Ni2Pd6Sb (C2/m) was studied in DFT-r2SCAN (remark: the magnetic order is undecided), where its net spin moment equals 0.00 μ_B/atom.
YCrS3 (Pnma) (at 600 K) was studied in DFT-r2SCAN, where its a-axis κ_ph within one 100 nm crystallite equals 1.6 W/(m K), its κ_L along b in a single 100 nm grain equals 1.3 W/(m K) and its lattice thermal conductivity along the c axis within a single 100 nm grain equals 1.2 W/(m K).
Ca2Pd2Ga (Fdd2) was studied in DFT-r2SCAN, where its near-Fermi-level density of states (DOS, window half-width ≈ 0.4 eV) equals 0.433 states/eV per atom.
Negative charge carriers (e⁻) in K2Pb2O3 (I213) was studied in r2SCAN+SOC, where its peak τ-scaled power factor σS²/τ at 300 K under the constraint abs(S) ≥ 100 μV K⁻¹ equals 2.7 ×10¹⁰ W/(m K² s) and its peak τ-scaled power factor σS²/τ at 600 K under the constraint abs(S) ≥ 100 μV K⁻¹ equals 11 ×10¹⁰ W/(m K² s).
Pd5Cd (C2/m) was studied in PET-OMat-S (machine-learned potential), where its formation energy equals -0.18 eV atom⁻¹.
A (10-2) slab of urusovite (CuAlO(AsO4)) (top layer O, then O, from the bulk band edges) was studied in DFT-HSE06, where its surface electron affinity equals 4.18 eV.
Within r2SCAN+rVV10, SrCo2GeP (I4mm) is found to have a mean atomic volume of 16.9 Å3/atom.
Co4Cu5Ni (P2/m) was studied in EAM (force field) (remark: without LO-TO splitting), where its maximum zone-center phonon frequency (no LO-TO splitting) equals 302 cm⁻¹.
Within MACE-MPA-0+D3(BJ) (machine-learned potential), N2S3O (Cc) (at 4 GPa) (remark: doubtful: it relaxed to a cell whose proportions differ from the given one's by over 8%) is found to have a mean atomic volume of 15.6 Å3/atom.
BaMn3(P2O7)2 (P21/c) (temp. 600 K) was studied in r2SCAN+U, where its median phonon MFP for thermal transport equals 13 nm, its median v_g (heat carriers) equals 2.8 km/s and its median heat-carrier lifetime equals 4.4 ps.
Within r2SCAN+rVV10, SrAuBi (P63/mmc) is found to have a partial DOS of Sr 4d states at E_F per eV and Sr atom of 0.022, a partial DOS of Au 5d states at E_F per eV and Au atom of 0.012, a partial DOS of Bi 6s states at E_F per eV and Bi atom of 0.005 and a partial DOS of Bi 6p states at E_F per eV and Bi atom of 0.047.
Within DFT-HSE06, ZnN6 (C2) is found to have a calculated energy band gap of 5.26 eV.
Within r2SCAN+SOC, V2MoSiO6 (P1) is found to have a spin-only magnetisation of 0.23 T.
Tl3VSe4 (I-43m) (+1.5% biaxial strain in the (111) plane) was studied in DFT-PBEsol, where its strain energy per atom equals 0.929 meV/atom and its average in-plane stress (tensile positive) equals 0.370 GPa.
Within DFT-r2SCAN, Sc4Pd3Au2 (C2/m) is found to have a bandwidth of hyperbolic dispersion of 0.00 eV and an average interband dielectric loss factor ε″ over the 800–2500 nm band of 34.
CeTiGe (P4/nmm) was studied in DFT-r2SCAN, where its average Bader volume of Ce equals 25.1 Å³, its average Bader volume of Ti equals 14.1 Å³ and its average Bader volume of Ge equals 29.0 Å³.
Within r2SCAN with HSE06 band edges, interstitial O in Ba3Nb2O2(PO4)4 (P-1) (in the growth that favours it most) (remark: further charges may be stable) is found to have a formation energy at the VBM for charge state +4 of -0.08 eV, a formation energy at the VBM for charge state +3 of -0.41 eV, a formation energy at the VBM for charge state +2 of 0.07 eV, a formation energy at the VBM for charge state +1 of 0.49 eV, a formation energy at the VBM for charge state 0 of 1.74 eV and a formation energy at the VBM for charge state -2 of 7.97 eV.
Co3Si2O5(OH)4 (P31m) was studied in DFT-HSE06, where its calculated energy band gap equals 4.05 eV.
Within DFT-r2SCAN, Cu8Ga7NbO16 (P1) is found to have an incompressibility of 78 GPa.
LaPaS4 (R-3m) was studied in DFT-HSE06, where its calculated energy band gap equals 2.68 eV.
InGa2AsSb2(010) (Cm) (4.3 Å thick) was studied in DFT (LDA), where its calculated E_g^dir equals 1.397 eV.
Within DFT-r2SCAN, inverse trirutile Cr2WO6(211) is found to have an E_surf of 1.49 J m⁻².
SrAs2O6 (P63/mcm) (ion: Mn2+, site: Sr) was studied in a hybrid's calculation of manganese's light (HSE06 ΔSCF on r2SCAN+U's structure, scaled to measurement), where its Mn²⁺ emission energy equals 2.29 eV.
Hg2UCl5 (I4/mmm) was studied in r2SCAN+rVV10, where its mean Bader effective charge Q_B of Hg equals 0.26 e, its mean Bader effective charge Q_B of U equals 2.42 e and its mean Bader effective charge Q_B of Cl equals -0.59 e.